In experiments on PbFCl (P4/nmm), the band gap is 5.2 eV (single crystal, reflection spectroscopy). matlockite (PbFCl) was studied in HSE06@PBE, where its computed smallest direct gap equals 4.492 eV.

Within PBEsol, Li2MoAgB4 (P-6m2, no. 187) is found to have a logarithmic mean energy of the phonons that couple of 31.6 meV, a London penetration depth without defects of 42 nm, a coherence length without defects of 1004 nm, a spread of the superconducting gap over the Fermi surface of 159 % and a product of λ and the phonons' mean square energy of 1049 meV².

Within r2SCAN, YBeGa (P-6m2, no. 187) (spin-restricted) is found to have a volume of 18.4 Å³/atom.

TaNbO4Br2 (Cm) was studied in HSE06+D3, where its volume equals 17.7 Å³/atom.

Within PBE, La2OsIr3Si4 (C222, no. 21) is found to have a net magnetic moment of 0.00 μB/atom.

Within r2SCAN, Sr2ThTiO6 (P21/c) is found to have a net magnetic moment of 0.00 μB/atom.

Within PBEsol, TiRhAl2 (P4/mmm, no. 123) is found to have a resistivity times mean free path, ρλ (mean over directions) of 9.868 10⁻¹⁶ Ω m², a resistivity times mean free path, ρλ (in the basal plane) of 8.576 10⁻¹⁶ Ω m², a resistivity times mean free path, ρλ (along c) of 14.13 10⁻¹⁶ Ω m², a Poisson's ratio (Hill average) of 0.309, a longitudinal speed of sound in a polycrystal of 6.524 km/s and a transverse speed of sound in a polycrystal of 3.431 km/s.

Mg2VN3 (Cmc2_1, no. 36) was studied in r2SCAN, where its density equals 3.27 g/cm³, its energy above competing phases equals -120 meV/atom and its cohesive energy equals 4.90 eV/atom.

Within r2SCAN, Zr6RuBi2 (P-62m, no. 189) is found to have a spin polarisation of the current, negative for the minority spin of 0.0 %, a lowest plasma frequency of any direction of 1.83 eV, a highest plasma frequency of any direction of 4.36 eV, a resistivity times mean free path of 18.2 10⁻¹⁶ Ω m², a resistivity times mean free path, along the best axis of 8.8 10⁻¹⁶ Ω m² and a resistivity times mean free path, along the worst axis of 39.3 10⁻¹⁶ Ω m².

In experiments on LiPb (Pm-3m), the volume is 21.84 Å³/atom (diffraction). LiPb (R-3m) was studied in r2SCAN+rVV10, where its volume equals 21.9 Å³/atom.

Within r2SCAN, a (100) slab of Ta5VC6 (C2/m, no. 12) (slab thickness = 19.8 Å) is found to have a computed band gap of 0.00 eV.

Within r2SCAN+rVV10, against HSE06's band edges, a missing Cl atom (v_Cl) in Ta2NbCl7 (I4/mmm, no. 139) is found to have a defect's donor level, below the conduction-band bottom of 0.71 eV, a defect's acceptor level, above the valence-band top of 1.20 eV and a defect's deepest level, from the nearer band edge of 0.49 eV.